DFT results

Q: What does MACE-MPA-0 (machine-learned potential) give for rhombohedral KNbO3 [R3m]?
A: The heat of formation is -2.60 eV atom⁻¹.
Experiment gives KNbO3 (orthorhombic perovskite, Amm2) a formation enthalpy of -1336 kJ/mol, or -2.769 eV/atom (powder, 298 K, oxide melt solution calorimetry with thermochemical cycle).

Q: What does r²SCAN give for YIrZn [#62]?
A: The ε1 at 633 nm is 1.6 and the ε″(633 nm) is 25.